Calculated properties

compound & space group & case & method & remark & result & expt. \\
\hline
TiSn₅O₁₂ & P-42₁m & - & HSE06 & - & net spin moment 0.0 μB/atom & - \\
AgAl3 & P63/mmc & (0001) surface & r²SCAN+rVV10 & perhaps lowered by a distortion & E_surf 0.7 J m⁻² & - \\
HfVGe & I4/mmm & (103) surface, ending in V over Ge & r2SCAN & - & vacuum work function 4.1 eV & - \\
Sc₂AgAu₂ & P4/mbm & - & r2SCAN & - & imaginary dielectric function ε2 (interband only) at 3 eV 8.1; imaginary dielectric function ε2 (interband only) at 5 eV 8.0 & - \\
antiperovskite Ca₃BiN & Pm-3m & Te_{Bi} center, in the growth that favours it most & r²SCAN with HSE06 band edges & - & defect formation energy of the +1 charge state for EF at the valence band edge -0.93 eV; defect formation energy of the 0 charge state for EF at the valence band edge 0.11 eV & - \\
ScGa6AlN8 & P-42m & - & PET-OMAD-S (machine-learned potential) & - & elastic stiffness constant C44 110.9 GPa; Poisson's ratio (Voigt–Reuss–Hill average) 0.294; longitudinal sound velocity vl (polycrystalline) 7.293 km s⁻¹; S-wave velocity of the polycrystalline material 3.940 km s⁻¹; Debye temperature (elastic) 578.3 K & - \\
C₃H₁₅Mo₃N₃S₄ & P-1 & - & r²SCAN+rVV10 & - & N–H nearest-neighbor distance 1.02 Å; H–C nearest-neighbor distance 1.09 Å; N–Mo nearest-neighbor distance 2.29 Å; Mo–S nearest-neighbor distance 2.43 Å & - \\
Ba₂NiTeO₆ & Fm-3m & - & LDA & not the ground state & highest spin moment of any atom 1.521 μB & - \\
C₁₈H₁₄CuN₈ & P-1 & - & r²SCAN+rVV10 & - & Nv at 300 K 7.1e+20 cm^-3; separation of the two highest valence bands in the VBM spin channel 0.17 eV; energy separation between the spin-up and spin-down valence-band maxima 0.16 eV & - \\
Cu₂MgCl₄ & Aem2 & at 2 GPa & GFN1-xTB (tight binding) & - & calculated band gap 1.4 eV & - \\
SnC₆Si & Amm2 & -2% uniaxial strain along [010] & rev-vdW-DF2 & - & V/N 16 Å³ per atom & - \\
Na4Au2BiP & Amm2 & - & r2SCAN & - & Au–P nearest-neighbor distance 2.39 Å; Au–Bi nearest-neighbor distance 2.78 Å; Na–P nearest-neighbor distance 3.04 Å; Na–Bi nearest-neighbor distance 3.10 Å & - \\
Li₂SiO₃ & Cmc2₁ & +1.2% uniaxial strain along [010] & LDA & - & V/N 10 Å³ per atom & unstrained Li2SiO3 (Cmc21): volume 9.84 Å³/atom (diffraction) \\
MgPtF₆ & R-3 & - & r2SCAN & - & electron effective mass 5.60 mₑ & - \\
Na₃Cr₂VO₆ & C2/m & - & r²SCAN+U & - & Cr–O nearest-neighbor distance 2.00 Å; V–O nearest-neighbor distance 2.02 Å; Na–O nearest-neighbor distance 2.31 Å & - \\
CsNa₂NpO₅ & Immm & - & r2SCAN & - & hull distance 30 meV per atom; cohesion energy 4.76 eV per atom; ρ_calc 5.59 g cm⁻³; formation energy with SOC -2.417 eV per atom & - \\
cadmium sulfide (110) [F-43m] on top of AlInP₂(100) [P-4m2] [zincblende (110)], lattice match 3 & - & - & r²SCAN+rVV10 with HSE06 band edges & this method missed its lab check & VBO (CdS − AlInP₂) -0.90 eV; CBO (CdS − AlInP₂) -0.98 eV & - \\
LiB₁₃C₂ & Imma & - & r²SCAN shifted to the HSE06 gap & - & energy at which direct absorption first reaches 1 per micrometre 3.87 eV; calculated absorption onset energy minus bandgap 0.48 eV; energy at which direct absorption first reaches 10 per micrometre 4.09 eV; direct-transition absorption coefficient α(589 nm) 0.00 per μm; ideal solar cell efficiency for a 0.5 μm thick absorber with direct absorption only 0.2 % & - \\
Pb₂ZrTiO₆ & R3m & - & r2SCAN & - & average Bader charge of Pb 1.40 e; average Bader charge of Zr 2.63 e; average Bader charge of Ti 2.35 e; average Bader charge of O -1.30 e & - \\
CoGeTe & Pbca & V_{Ge} center, in the growth that favours it most & r²SCAN with HSE06 band edges & further charges may be stable & formation energy (EF = Eg/2) 1.99 eV & - \\
Co₃Mn₃Sn₂O₁₆ & Cm & - & r²SCAN+U & - & magnitude of the spin contribution to the cobalt magnetic moment in the presence of SOC 0.94 μB; magnitude of the spin contribution to the manganese magnetic moment in the presence of SOC 2.62 μB & - \\
Fe₃PtNi₁₂ & Pmmm & Fe_{Ni}[0] center (site 4 of 5), 32-atom cell, from the pure elements & PBEsol & - & energy of formation 0.0 eV & - \\
lanthanum gallate (001) [Pnma]/dysprosium oxide (110) [Ia-3] interface & - & - & r²SCAN+rVV10 & - & ideal work of separation 1.63 J m⁻²; shortest film–substrate distance 2.24 Å; interface dipole Δ 1.42 eV & - \\
Zr₄CoBi₂ & I4/mcm & - & r2SCAN & - & n(Bi 6p) per atom summed over filled states 3.6; EF-referenced center of mass of the occupied Bi 6p partial DOS -2.79 eV & - \\
Er₅O₄(SeO₃)₂Cl₃ & C2/m & - & HSE06 & 4f levels left out & calculated band gap 5.4 eV & - \\
Ti₂Si₂AsSe & P4mm & - & r2SCAN & - & main component Vzz of the EFG tensor at Si -3.64 ×10²¹ V/m²; asymmetry parameter of the electric field gradient at Si 0.08; main component Vzz of the EFG tensor at As 8.42 ×10²¹ V/m²; asymmetry parameter of the electric field gradient at As 0.00; size of the As NMR quadrupolar coupling CQ 63.3 MHz; highest pure quadrupole resonance frequency of arsenic 31.7 MHz & - \\
lanthanum monosulfide (100) [Fm-3m]/vanadium nitride (100) [Fm-3m] interface & - & - & r²SCAN+rVV10 & - & ideal work of separation 1.51 J m⁻²; shortest film–substrate distance 2.54 Å; Φ(LaS) − Φ(VN) -1.73 eV & - \\
Nb2Ir2GaSb & I-42d & Sb vacancy & r²SCAN with HSE06 band edges & - & zero-phonon line for hole capture in charge state 0 0.50 eV; structural relaxation energy after a defect of charge 0 captures a hole 0.07 eV; peak photon energy emitted if hole capture by the 0 charge state is radiative 0.43 eV; luminescence band width at 300 K for capture of a hole by the defect with charge 0 0.14 eV & - \\
La2Hf2O5S2 & I4/mmm & - & r2SCAN & - & elastic shear modulus 57 GPa; Young's modulus 150 GPa & - \\
wurtzite CdTe & P6₃mc & +1% uniaxial strain along [0001], other dimensions held & r2SCAN & - & frequency of the lowest Γ-point optical mode (negative values denote imaginary frequencies) 29.36 cm-1 & - \\
Fe₃O₂F₂ & Pmma & - & r²SCAN+U & - & mean Fe Bader volume 10.4 Å³; mean O Bader volume 13.5 Å³; mean F Bader volume 12.8 Å³ & - \\
HfTa₃C₃Si & R3m & - & PBEsol & - & density of states within about 0.2 eV of the Fermi energy 0.458 states/eV per atom & - \\